Simulation summary

crystal; space group; theory; result; observed
monoclinic TiPt₂Zn₃; C2/m; r2SCAN; "shear modulus of elasticity 60.0 GPa; Young's modulus E 161 GPa; transverse contraction ratio 0.34; theoretical density 12.1 g/cm^3; bulk modulus −V(∂P/∂V) 165 GPa; elastic anisotropy (universal index) 0.65"; -
Rh6Pb2B; Fm-3m; r2SCAN; "shear modulus of elasticity 88 GPa; Young's modulus E 230 GPa"; -
monoclinic ordered Cu₂Ga₀.₅Al₀.₅; C2/m; r2SCAN; "shear modulus of elasticity 44.0 GPa; Young's modulus E 120 GPa; transverse contraction ratio 0.36; theoretical density 7.84 g/cm^3; bulk modulus −V(∂P/∂V) 144 GPa; elastic anisotropy (universal index) 9.5"; -
monoclinic Pb₁₅FeS₄₈; Cm; r2SCAN+rVV10; "shear modulus of elasticity 10 GPa; Young's modulus E 26 GPa"; -
trigonal Ca₃LaIr₈; P3m1; r2SCAN; "shear modulus of elasticity 73.7 GPa; Young's modulus E 195 GPa; transverse contraction ratio 0.32; theoretical density 13.7 g/cm^3; bulk modulus −V(∂P/∂V) 183 GPa; elastic anisotropy (universal index) 0.27"; -
cubic Y₄IrIn; F4̄3m; r2SCAN; "shear modulus of elasticity 31.8 GPa; Young's modulus E 82.4 GPa; transverse contraction ratio 0.30; theoretical density 6.87 g/cm^3; bulk modulus −V(∂P/∂V) 67.9 GPa; elastic anisotropy (universal index) 0.03"; -
α-lanthanum; -; r2SCAN; "shear modulus of elasticity 12 GPa; Young's modulus E 31 GPa"; shear modulus = 14.9 GPa (dhcp), Young's modulus = 37.9 GPa
rutile chromium dioxide; P4₂/mnm; r2SCAN+U; "shear modulus of elasticity 119 GPa; Young's modulus E 307 GPa; transverse contraction ratio 0.29; theoretical density 4.90 g/cm^3; bulk modulus −V(∂P/∂V) 242 GPa; elastic anisotropy (universal index) 2.0"; density = 4.9 g/cm³, bulk modulus = 235 GPa (powder, high-pressure X-ray diffraction)